| Element | Electron affinity (eV) |
|---|---|
| sulfur | 2.08 |
| rhodium | 1.14 |
| astatine | 2.42 |
| beryllium | unbound |
| cesium | 0.47 |
| yttrium | 0.31 |